formula	space group	method	bulk modulus [GPa]	observed
Y2SiO5	P21/c	r²SCAN	151	Y2SiO5 (C2/c): bulk modulus 108 GPa (polycrystal, impulse excitation)
hexagonal nickel sulphide	-	BEEF-vdW	101	bulk modulus 156 GPa (NiAs type, diamond-anvil powder XRD)
TaBiSrBaO6	R3	SevenNet-0 (machine-learned potential)	111	-
FeCaTeO6	P312	r2SCAN+U	106	-
SnMg7Ag2Te10	P2	r2SCAN+rVV10	39	-
In5N2PAs2	R3m	PET-MAD-S 1.6 (machine-learned potential)	77	-
Li9Ca2AlNF13	I4mm	r²SCAN	88	-
Pb6SSe5	C2/m	HISS	55	-